| crystal | symmetry | system | functional | remark | result | experimental value |
|---|---|---|---|---|---|---|
| Li$_{4}$SrP$_{2}$ | R$\bar{3}$m, rhombohedral | (0001) facet | r2SCAN+rVV10 | - | surface ionization potential (IP) 3.4 eV | - |
| CrB-type NiB | - | - | HISS | - | V/N 8 Å³ per atom | volume 8.02 Å³/atom (diffraction) |
| BaTeO$_{4}$ | Pbcn, orthorhombic | - | r2SCAN | - | V/N 17 Å³ per atom | BaTeO4 (P21/c): volume 16.71 Å³/atom (295 K, diffraction) |
| Nb$_{6}$RhC$_{4}$ | Cmcm, orthorhombic | - | r2SCAN | - | mean net atomic charge of Nb from Bader analysis 1.52 e; mean net atomic charge of Rh from Bader analysis -1.65 e; mean net atomic charge of C from Bader analysis -1.87 e | - |
| Ca$_{3}$SeS$_{2}$ | P$\bar{3}$m1, trigonal | - | r2SCAN | - | m$_{h}$ (∥ ab) 0.72 m₀; hole effective mass along [001] 1.4 m₀ | - |
| cadmoindite (CdIn$_{2}$S$_{4}$) | - | neutral missing Cd atom, μ_Cd at the Cd-rich limit | r2SCAN | - | formation energy 4.2 eV | - |
| YTi2Co3 | P4/mmm | - | r2SCAN | - | J$_{s}$ 0.28 T; spin polarization ratio at the Fermi level 52 % | - |
| Sr(PF$_{6}$)$_{2}$ | P$\bar{4}$m2, tetragonal | - | r2SCAN+rVV10 | - | K$_{0}$ 18 GPa | - |
| MgZnSe2 | R3m | - | MACE-MPA-0 (machine-learned potential) | - | frequency of the lowest Γ-point optical mode (negative values denote imaginary frequencies) 52.53 cm-1 | - |
| B2 CoAl | Pm$\bar{3}$m, cubic | - | LDA | - | density of states N(E) averaged over approximately E$_{F}$ ± 0.4 eV 0.505 states/eV per atom | - |
| V3Zn | Pm-3n | - | r2SCAN | - | K$_{0}$ 133 GPa | - |
| LaGd(PO$_{4}$)$_{2}$ | I$\bar{4}$m2, tetragonal | - | r2SCAN | - | EFG tensor eigenvalue V$_{zz}$ for La -7.24 ×10²¹ V/m²; La quadrupolar asymmetry parameter η$_{Q}$ 0.00; magnitude of the La quadrupole coupling constant 36.1 MHz; position of the highest-frequency peak in the lanthanum NQR spectrum 7.73 MHz; EFG tensor eigenvalue V$_{zz}$ for Gd -11.1 ×10²¹ V/m²; Gd quadrupolar asymmetry parameter η$_{Q}$ 0.00 | - |
| Zr$_{3}$Pd$_{4}$As$_{4}$ | Pm, monoclinic | - | HSE06+SOC | - | smallest principal value of intrinsic σ/τ at room temperature 16 ×10¹⁸ per Ω m s; smallest principal value of intrinsic σ/τ at 600 K 17 ×10¹⁸ per Ω m s; smallest principal value of intrinsic σ/τ at 900 K 18 ×10¹⁸ per Ω m s | - |
| Ca$_{5}$MgSe$_{6}$ | C2/m, monoclinic | - | r2SCAN+rVV10 | - | F$_{vib}$(50 K) 28 meV per atom; F$_{vib}$(100 K) 25 meV per atom; F$_{vib}$(200 K) 5 meV per atom; F$_{vib}$(298 K) -25 meV per atom; F$_{vib}$(600 K) -162 meV per atom; F$_{vib}$(1000 K) -403 meV per atom | - |
| AgInSe2 | R-3m | -1% uniaxial strain along [11-20] | r2SCAN | - | unit-cell parameter a 3.964 Å; c lattice constant 19.96 Å; theoretical density 7.027 g cm⁻³; average strain perpendicular to the loading direction 0.329 % | AgInSe2 (α-NaFeO2 type, R-3m): a = 3.947, c = 19.884 Å (300 K, metastable high-pressure phase at 1 bar); unstrained AgInSe2 (chalcopyrite, I-42d): density 5.81 g/cm³ (X-ray) |
| cubic GaSb | - | (001) biaxial strain, ε = -2% | PBEsol | - | frequency of the lowest Γ-point optical mode (negative values denote imaginary frequencies) 225.1 cm-1; average lattice thermal conductivity at room temperature 31.03 W/m-K; κ$_{L}$ perpendicular to c at room temperature 30.47 W/m-K; c-axis lattice thermal conductivity at room temperature 32.15 W/m-K; isotopically pure lattice thermal conductivity κ$_{pure}$ at room temperature, averaged over x, y and z 31.93 W/m-K | unstrained GaSb (zincblende, F-43m): thermal conductivity 0.33 W/(cm K), or 33 W/(m K), thermal conductivity 0.35 W/(cm K) (300 K), thermal conductivity 0.32 W/(cm K) (single crystal, 300 K) |
| Na$_{2}$Ni$_{3}$O$_{7}$ | P$\bar{1}$, triclinic | - | r2SCAN+U | - | convex hull distance ΔE$_{hull}$ 51 meV per atom; theoretical density 4.31 g cm⁻³ | - |
| Li$_{6}$MoN$_{4}$ | P4$_{2}$/nmc, tetragonal | - | r2SCAN | - | convex hull distance ΔE$_{hull}$ 0.0 meV per atom; atomisation energy per atom 3.98 eV per atom; theoretical density 3.00 g cm⁻³ | - |
| Sr3V2S8 | R-3m | - | r2SCAN | - | formation energy -1.6 eV per atom | - |
| Ti$_{2}$WCu | P4/mmm, tetragonal | - | EAM (force field) | doubtful: it relaxed to a cell whose proportions differ from the given one's by over 8% | K$_{0}$ 159 GPa | - |
| LaCu$_{2}$Au$_{4}$ | C2/c, monoclinic | - | r2SCAN | - | magnetic moment per atom 0.0 μB per atom | - |
| AgZn$_{3}$Al$_{2}$ | Pmc2$_{1}$, orthorhombic | - | r2SCAN | - | minimum Zn–Al interatomic distance 2.62 Å; minimum Ag–Zn interatomic distance 2.66 Å | - |
| SrLa$_{4}$Al$_{4}$TiO$_{15}$ | Cmmm, orthorhombic | - | HSE06 | - | calculated band gap 4.2 eV | - |
| cubic SrS(100) grown on cubic UO$_{3}$(100) | - | - | r2SCAN+rVV10 | - | separation work 0.596 J/m^2; d$_{min}$ (film–substrate) 2.49 Å; interface dipole potential -1.22 eV | - |
| Zn$_{4}$Ga$_{3}$ | Immm, orthorhombic | - | r2SCAN | - | ρλ figure of merit along the worst transport axis 6.79 ×10⁻¹⁶ Ω m² | - |
| Ni$_{6}$IrZn$_{3}$Ga$_{2}$ | Pmmm, orthorhombic | (311) facet, spin-paired calculation | r2SCAN | - | workfunction 4.9 eV | - |
| Rh(001)–baddeleyite-type ZrO$_{2}$($\bar{1}$11) interface | - | - | r2SCAN+rVV10 | this method failed a lab check: a work of adhesion's change between two substrates | ideal work of separation (W$_{sep}$) 1.65 J/m^2; work of adhesion (capped at twice the metal surface energy) 1.65 J/m^2; equilibrium wetting angle θ$_{eq}$ 118 deg | - |
| CuCdSbSe$_{3}$ | P2$_{1}$3, cubic | - | r2SCAN+rVV10 | - | shear modulus μ 3.3 GPa; Young modulus 9.5 GPa | - |
| Ag$_{6}$SiF$_{12}$ | R$\bar{3}$, rhombohedral | - | r2SCAN | - | V/N 14 Å³ per atom | - |
| Ca$_{3}$Co$_{2}$Sn$_{7}$ | Cmmm, orthorhombic | - | r2SCAN | - | N_3d(E$_{F}$) of Ca in states/(eV·Ca atom) 0.32; N_3d(E$_{F}$) of Co in states/(eV·Co atom) 1.23; N_5s(E$_{F}$) of Sn in states/(eV·Sn atom) 0.085; N_5p(E$_{F}$) of Sn in states/(eV·Sn atom) 0.40 | - |
| Mg$_{3}$Au$_{4}$Al$_{2}$ | C2/m, monoclinic | - | r2SCAN | - | mean net atomic charge of Mg from Bader analysis 1.61 e; mean net atomic charge of Au from Bader analysis -2.05 e; mean net atomic charge of Al from Bader analysis 1.68 e | - |
| Ba$_{4}$NiRhZn$_{2}$ | P$\bar{6}$m2, hexagonal | - | r2SCAN+rVV10 | - | K$_{0}$ 21 GPa | - |